We ran r2SCAN+rVV10 on ML PdSe2/Cu(110) (remark: the sheet didn't stay whole) and found that its unrelaxed W_sep is 1.576 J/m², its interfacial spacing is 1.94 Å, its WF of the contact is 4.505 eV and its vacuum level change (sheet-covered minus bare surface) is 0.442 eV.
When C5H6IN3O2 (P212121) is calculated with r2SCAN+rVV10, the atomic volume is 11.9 Å3/atom. In the lab, it shows a volume of 12.28 Å³/atom (173 K, diffraction).
We ran r²SCAN on Ga3Al2As5 (I-4m2) (-2% biaxial strain in the (001) plane) and found that its elastic strain energy is 7.423 meV per atom and its average in-plane normal stress (+ tensile, − compressive) is -2.625 GPa.
We ran r2SCAN+rVV10 on VAu5BeSb3 (Fmmm) and found that its maximum atomic magnetic moment μ_max is 1.59 μ_B, its magnetization is 0.00 T, its absolute DOS spin polarization at E_F is 0.00 % and its FM stabilisation energy against the most favourable competing order is -129 meV per magnetic atom.
When hexagonal ZnO(11-20) covered by monoclinic InGa3N4(010) [wurtzite (11-20)] is calculated with r2SCAN+rVV10 with HSE06 band edges, the E_v(InGa3N4) - E_v(ZnO) is 1.00 eV and the E_c(InGa3N4) - E_c(ZnO) is 0.66 eV.
We ran r2SCAN+rVV10 on Cs3PdAu2Br9 (P-3m1) and found that its real relative permittivity (n² − k²) at 633 nm is -0.75 and its ε_2 at 633 nm is 1.8.
We ran r2SCAN+rVV10 with HSE06 band edges on R-3m KNdTe2(10-14) on F-43m GaN(110) (remark: 4f levels left out) and found that its E_v(KNdTe2) - E_v(GaN) is 1.41 eV and its E_c(KNdTe2) - E_c(GaN) is -0.00430 eV.
When the (100) face of TiTaN (Pnma) (Ta termination above Ta and, on the other side, TiN termination above TiN) is calculated with r²SCAN, the avg. surface energy γ_s is 3.27 J/m² and the azimuthally averaged mean surface stress (tensile > 0) is 3.3 N/m.
When a nanosheet of BiSbSeTe2 (Cm) (2 monolayers) is calculated with rev-vdW-DF2, the energy of cleavage is 0.37 J/m².
We ran r2SCAN+rVV10 on Rb2Ag2GeS4 (C2/c) and found that its average QTAIM charge of Rb is 0.82 e, its average QTAIM charge of Ag is 0.35 e, its average QTAIM charge of Ge is 1.40 e and its average QTAIM charge of S is -0.93 e.
We ran GGA-PBEsol on Cd3WN4 (I-42m) and found that its lowest zone-center optical phonon frequency (negative if imaginary) is 86.62 cm-1.
We ran r²SCAN on Y3PtZn3Si2 (P-62m) and found that its PDOS(E_F) of yttrium 4d orbitals per eV per atom of Y is 0.70, its PDOS(E_F) of platinum 5d orbitals per eV per atom of Pt is 0.15, its PDOS(E_F) of zinc 3d orbitals per eV per atom of Zn is 0.011 and its PDOS(E_F) of silicon 3p orbitals per eV per atom of Si is 0.19.
We ran r2SCAN+rVV10 on tetragonal Sn(110) on a CdI2-type PdTe2(0001) substrate and found that its work of separation W_sep is 0.82 J/m², its minimum atom–atom distance between film and substrate is 2.90 Å and its contact potential difference Φ(Sn) − Φ(PdTe2) is -0.35 eV.
When Ba2Ag6In (P-3m1) is calculated with r²SCAN, the G is 14.1 GPa, the Young's modulus (Y) is 38.6 GPa, the Poisson's ratio ν is 0.37, the calculated density is 7.66 g/cm^3, the K is 49.6 GPa and the universal anisotropy factor A_U is 1.6.
When SrNb2F11 (Ibam) is calculated with r²SCAN, the percent change in lattice parameter a per 1% change in volume is 0.15, the Δb/b (%) per 1% ΔV/V is 0.12 and the % change in c per 1% change in cell volume is 0.73.
We ran r²SCAN on Yb2SnTaO6 (C2/m) and found that its magnetization is 0.081 T and its spin polarization ratio at the Fermi level is -100 %.